Simulation summary

## MnCoGe (space group P-62m)
r2SCAN results
plasma frequency: 3.22 eV
root mean square (RMS) electron velocity on the Fermi surface: 3.36 ×10⁵ m/s
resistivity–mean free path product (ρλ): 19.3 ×10⁻¹⁶ Ω m²
smallest principal plasma frequency: 3.01 eV
largest principal value of ωp: 3.59 eV
figure of merit ρλ along the optimal transport axis: 16.9 ×10⁻¹⁶ Ω m²

## SnGeO4 (space group I41md), (100) surface
r2SCAN results
surface energy per unit area: 1.09 J m⁻²

## BiAlBr6 (space group No. 2)
r2SCAN+rVV10 shifted to the HSE06 gap results
zero-frequency electronic refractive index: 2.05
high-frequency dielectric constant ε∞: 4.20
index of refraction n for 589 nm light: 2.14
birefringence in the long-wavelength limit: 0.039
refractive-index anisotropy at 589 nm: 0.050
Vd: 16

## La2Au2Zn (space group C2/m)
r2SCAN results
partial DOS of La 5d states at EF per eV and La atom: 1.32
partial DOS of La 4f states at EF per eV and La atom: 0.16
partial DOS of Au 5d states at EF per eV and Au atom: 0.064
partial DOS of Zn 3d states at EF per eV and Zn atom: 0.008

## LaSbO (space group No. 139)
r2SCAN results
interband imaginary permittivity ε″ at 3 eV: 4.1
interband imaginary permittivity ε″ at 5 eV: 4.7

## Ba4B2ON4 (space group No. 64), nitrogen-on-oxygen antisite defect (NO)
r2SCAN with HSE06 band edges results
remark: further charges may be stable
emission FWHM at 300 K for electron capture in charge state 0: 0.47 eV

## K2MgZrMo4O16 (space group No. 12)
HSE06 results
theoretical band-gap energy: 4.63 eV

## SrCdAsH (space group No. 186)
r2SCAN shifted to the HSE06 gap results
theoretical offset of the absorption onset above the band gap: 0.03 eV
direct absorption onset at α = 10 μm⁻¹: 2.90 eV
coefficient of direct absorption for 589 nm light: 4.4 per μm
ideal PCE at 0.5 μm absorber thickness (direct transitions only): 25.2 %

## K2BiInS4 (space group P2/m)
r2SCAN+rVV10 results
formation energy per atom: -1.03 eV per atom

## Sn12TeS23 (space group No. 146)
HSE06+D3 results
theoretical band-gap energy: 1.93 eV

## MnS2O6F2 (space group No. 147), two-dimensional crystal, 3L
LDA+U results
net magnetization: 0.45 μ_B/atom

## Mg2Ir5AlB2 (space group P4/mbm)
r2SCAN with spin–orbit coupling results
remark: The undoped crystal's own electrons and holes change the coefficient by 10 μV/K or more up to 10²¹ per cm³ at 300 K, up to 10²¹ at 600 K and up to 10²¹ at 900 K, and the second set's often at heavier doping and lower temperature too. Those values hang on the overlap, and on giving electrons and holes the same relaxation time. r2SCAN can close a real gap
Seebeck coefficient α at 300 K without doping: 7 μV/K
Seebeck coefficient α at 600 K without doping: 9 μV/K
Seebeck coefficient α at 900 K without doping: 12 μV/K

## ZnBi2O6 (space group C2)
SOGGA results
R at 589 nm: 28.94 %
index of refraction n for 589 nm light: 2.799
absorption index k at 589 nm: 1.150
index of refraction n for 193 nm light: 2.315
absorption index k at 193 nm: 0.935

## Hf3Pd (space group Cmcm)
r2SCAN results
Fermi-level density of states g(EF) in the presence of SOC: 0.91 per eV per atom

## CaMg2Ni (space group No. 63)
r2SCAN results
formation energy per atom: -0.10 eV per atom

## NaSb (space group No. 14), conduction electrons
HSE06 with spin–orbit coupling results
600 K Seebeck coefficient when doped to 1e+18 carriers per cubic centimeter: -532 μV/K
600 K Seebeck coefficient when doped to 1e+19 carriers per cubic centimeter: -337 μV/K
600 K Seebeck coefficient when doped to 1e+20 carriers per cubic centimeter: -169 μV/K
600 K Seebeck coefficient when doped to 1e+21 carriers per cubic centimeter: -71 μV/K

## tiemannite (HgSe)
LDA results
isotropic shear modulus: 15.0 GPa
isotropic Young's modulus: 41.4 GPa
aggregate Poisson's ratio: 0.381
C11: 68.1 GPa
C12: 52.6 GPa
C13: 52.6 GPa
experimental value: shear modulus = 14.8 GPa (isotropic average of measured elastic constants), Poisson's ratio = 0.361 (isotropic average of measured elastic constants), C11 = 69 GPa (0 K, 10 MHz ultrasonic pulse-echo), C12 = 43.1 GPa (single crystal, 298 K)

## MnAlSi (space group No. 107), (110) slab, 8.5 Å thick
r2SCAN results
highest spin magnetic moment among all atomic sites: 2.520 Bohr magnetons

## arsenopyrite-type RuSbS
HSE06 results
theoretical minimum direct band gap: 1.74 eV

## Li2Pd2Cu (space group I4/mmm)
r2SCAN results
net magnetization: 0.00 μ_B/atom

## Y2PtGa3 (space group No. 69)
r2SCAN results
electronic DOS at the Fermi energy: 0.39 per eV per atom

## ordered Nb3In0.75Ga0.25 (space group No. 47)
r2SCAN results
per-atom electron population of the occupied Ga(4s) states: 1.0
occupied Ga 4s band center relative to the Fermi level: -7.01 eV
per-atom electron population of the occupied Ga(4p) states: 2.3
occupied Ga 4p band center relative to the Fermi level: -2.68 eV

## ScMg2Cu3 (space group No. 123)
r2SCAN results
shortest Mg–Cu bond length: 2.73 angstrom
shortest Sc–Cu bond length: 2.77 angstrom

## Y3Bi5O12 (space group No. 217)
HSE06 results
high-frequency dielectric constant ε∞: 4.63
refractive index: 2.15
birefringence: 0.000
R (below Eg): 0.133
electronic polarizability αe: 43.3 Å³ per formula unit